Fe1 Mg1 Sc2 (P4/mmm, #123), +1% biaxial strain parallel to (001) by TM → volume 19.1 Å³/atom
Pb2SnS3 (Pmmn) by PBEsol → volume 25.0 Å³/atom
Ni5Si (Cmmm), +0.8% biaxial strain in the (001) plane by PET-OMat-S (machine-learned potential) → volume 10.8 Å³/atom
Ca1 Cu2 Si4 Y1 (Amm2, #38) by r2SCAN → volume 17.1 Å³/atom
F9 O1 P1 Se1 (Pnma, #62) by HSE06+D3 → volume 13.3 Å³/atom
Pb3 S1 Sn1 Te3 (R3m, #160), uniaxially strained by -1% along [0001] by PBEsol → volume 30.6 Å³/atom
NbFe4Al8 (I4/mmm) by r2SCAN → volume 13.8 Å³/atom
Fe4 Ga2 In1 Mg1 Ru8 (I4/mmm, #139) by MACE-MPA-0 (machine-learned potential) → volume 14.0 Å³/atom
La1 Mo2 N9 W4 (Amm2, #38) by r2SCAN → volume 12.1 Å³/atom
La1 N1 O5 Ta2 (Pc, #7) by r2SCAN → volume 13.1 Å³/atom
Ag1 Br6 Na1 (R-3, #148) by r²SCAN+SOC → volume 29.4 Å³/atom
Cu1 O6 S2 Sr1 (P21/c, #14) by r2SCAN → volume 14.1 Å³/atom
Au1 Ge1 Lu1 (P63mc, #186), uniaxially strained by +1% along [1-100] by r2SCAN → volume 20.0 Å³/atom; vs lab value: unstrained Au1 Ge1 Lu1 (P63mc): volume = 19.68 Å³/atom (diffraction)
Ca3 Ge2 O8 Pb1 (C2, #5) by HSE06 → volume 14.6 Å³/atom
Mo1 S4 W1 (Amm2, #38) by r²SCAN+rVV10 → volume 18.4 Å³/atom
Ag4 Ge1 S6 Sn1 (Cm, #8), P = 8 GPa by SOGGA → volume 18.5 Å³/atom
As1 Rb3 S11 Ta2 (Cc, #9) by r²SCAN+rVV10 → volume 25.8 Å³/atom; vs lab value: volume = 25.67 Å³/atom (100 K, diffraction)
BaGaAlSe4 (P4/nbm) by HSE06 → volume 29.4 Å³/atom
Ba2CoAuN (P4/mmm), at 4.5 GPa by LDA → volume 20.8 Å³/atom
P3 Ta1 V2 (Immm, #71), P = 3 GPa by PBEsol → volume 14.1 Å³/atom
Ag2 Ba1 Cu1 F8 (I-4, #82), P = 15 GPa by MACE-MPA-0 (machine-learned potential) → volume 12.4 Å³/atom
Bi1 Mg8 Sn4 (Pm-3m, #221) by r2SCAN → volume 26.0 Å³/atom
B4 Ni1 W3 (Cm, #8) by r²SCAN+rVV10 → volume 9.9 Å³/atom
Y2Co2CIn2 (C2/m) by PET-OMat-S (machine-learned potential) → volume 18.9 Å³/atom
Ir3PtSn8 (Pm-3m) by r2SCAN → volume 21.7 Å³/atom
Cd6 In3 Li3 Se8 Te4 (P-4, #81) by r²SCAN+rVV10 → volume 29.2 Å³/atom
Hf1 Mg2 N4 Nb1 (P2/m, #10) by r2SCAN → volume 10.8 Å³/atom
TiGe (Cmcm) by r2SCAN → volume 16.0 Å³/atom
Nb5 O30 V7 (P2, #3) by r²SCAN+rVV10 → volume 12.6 Å³/atom
Al1 Au2 Ti1 (P4/mmm, #123) by HSE06 → volume 16.5 Å³/atom
Ba1 Pt10 Sr1 (Pmmm, #47) by r2SCAN → volume 19.0 Å³/atom
Ca1 Cl6 K2 Pb1 (Fm-3m, #225) by r2SCAN → volume 33.4 Å³/atom